[r2SCAN+rVV10] C28H8F10S4 (space group P-1): bulk over shear modulus = 2.62, longitudinal sound speed = 3.61 km/s, transverse sound speed = 1.82 km/s, mean sound speed = 2.04 km/s, Debye temperature = 270 K, minimum lattice thermal conductivity = 0.80 W/(m K)
[r2SCAN meta-GGA] monoclinic Ti3NS3 (space group P2_1/m): plasma frequency = 2.27 eV, rms Fermi velocity = 2.59 ×10⁵ m/s, resistivity times mean free path = 26.5 ×10⁻¹⁶ Ω m², lowest plasma frequency = 0.76 eV, highest plasma frequency = 3.52 eV, resistivity times mean free path along best axis = 12.4 ×10⁻¹⁶ Ω m²
[HSE06 + SOC] tetragonal RuAl2 intermetallic (space group I4/mmm): undoped conductivity over relaxation time (a, 300 K) = 0.00061 ×10¹⁸ per Ω m s, undoped conductivity over relaxation time (a, 600 K) = 0.15 ×10¹⁸ per Ω m s, undoped conductivity over relaxation time (a, 900 K) = 1.3 ×10¹⁸ per Ω m s, undoped conductivity over relaxation time (c, 300 K) = 0.00099 ×10¹⁸ per Ω m s, undoped conductivity over relaxation time (c, 600 K) = 0.25 ×10¹⁸ per Ω m s, undoped conductivity over relaxation time (c, 900 K) = 2.1 ×10¹⁸ per Ω m s
[r2SCAN meta-GGA] Sc3Zn7Al2 (space group R-3m): net magnetic moment = 0.00 μB/atom
[r2SCAN+rVV10 shifted to the HSE06 gap] cubic cesium potassium gadolinium bromide (Cs2KGdBr6) (space group Fm-3m): onset of direct absorption at 10 per μm = 6.61 eV, direct absorption at 589 nm = 0.00 per μm, efficiency of an ideal solar cell 0.5 μm thick by direct absorption = 0.0 %
[RPBE] Tc2Al (space group I4/mmm), compare: elements: volume in RPBE = 14.37 Å³ per atom, formation energy in RPBE = -0.397 eV per atom
[SevenNet-0 (machine-learned potential)] rhombohedral SrCa3MgIn3 intermetallic (space group R-3m), R-3m-type order, 25% pairs of dissimilar atoms: volume = 30.4 Å³/atom
[HSE06 hybrid DFT] tetragonal Ba2Ag intermetallic (space group I4/mcm), in the Ca2Ag lattice: lowest optical phonon at the zone centre (negative if imaginary) = -27.65 cm⁻¹
[r2SCAN+rVV10] monoclinic tantalum palladium selenide (Ta2PdSe6) (space group C2/m): shear modulus = 20.9 GPa, Young's modulus = 53.8 GPa, Poisson ratio = 0.29, density = 7.79 g/cm³, hydrostatic bulk modulus = 32.9 GPa, universal anisotropy index = 4.5
[r2SCAN meta-GGA] orthorhombic Sc5TiIr6 intermetallic (space group Immm): absorption of a small sphere in water (400 to 700 nm) = 17 μm²/μm³, absorption of a small sphere in water (700 to 1350 nm) = 5.1 μm²/μm³
[r2SCAN meta-GGA] hexagonal scandium nickel arsenide (Sc2NiAs2) (space group P6_3/mmc): volume = 17.8 Å³/atom
[r2SCAN+rVV10] monoclinic C20H12CuN2O4 (space group C2/c): magnetisation = 0.027 T
[r2SCAN+rVV10 shifted to the HSE06 gap] rhombohedral potassium cerium yttrium selenide (K3CeY3Se8) (space group R-3m): refractive index at 589 nm (across c) = 2.61, refractive index at 589 nm (along c) = 2.26
[r2SCAN meta-GGA] orthorhombic yttrium silver hafnium sulfide (YAgHfS4) (space group Imma), at T = 600 K: cubic forces at classical thermal displacements percent of harmonic = 28, four phonon percent of heat carrying phonons scattering = 16, tunnelling percent of conductivity = 23
[HSE12+SOC] tetragonal BaAlSiF (101) surface (space group P4/nmm), d_slab = 11.5 Å: surface electron affinity = 3.63 eV
[r2SCAN meta-GGA] ZrRh3B (space group Pm-3m), (100) surface, ending in half a plane of ZrRh over Rh2B: surface energy = 2.29 J/m2
[r2SCAN meta-GGA] amorphous Fe76Ta13W11 (remark: a learned potential made the glass): density = 10.920 g/cm³, mean coordination = 12.685, mean bond length = 2.664 Å, formation energy = 0.201 eV/atom
[r2SCAN meta-GGA] orthorhombic Sc2Zn5In intermetallic (space group Cmcm): field gradient Vzz (In) = 2.94 ×10²¹ V/m², field gradient's asymmetry (In) = 0.73, quadrupole coupling size (In) = 54.9 MHz, highest NQR line (In) = 8.74 MHz
[DFT-LDA] CrFe5Al2 (space group I4/mmm): bulk modulus = 236 GPa
[r2SCAN+rVV10] CsCl-type YRh: volume = 19.7 Å³/atom; vs measured: volume = 19.77 Å³/atom (diffraction)
[HSE06 hybrid DFT] hexagonal lead tantalum oxide (Pb4Ta2O9) (space group P6_3/m): lowest optical phonon at the zone centre (negative if imaginary) = -41.53 cm⁻¹
[r2SCAN with HSE06 band edges] half-Heusler TaRuSb, O-for-Sb substitution (O_Sb), at the allowed chemical potentials that minimize its formation energy (remark: further charges may be stable): formation energy with Fermi level in mid gap = 6.09 eV
[r2SCAN+U] tetragonal manganese rhodium oxide (MnRhO4) (space group I4_1md): elastic constant (C11) = 501 GPa, elastic constant (C12) = 30.6 GPa, elastic constant (C13) = 164 GPa, elastic constant (C33) = 462 GPa, elastic constant (C44) = 132 GPa
[rev-vdW-DF2] monoclinic indium tantalum selenide (InTaSe4) (space group P2/c), +2% strain along the [100] axis, no transverse cell relaxation: density of states within about 0.4 eV of the Fermi level = 0.228 states/eV per atom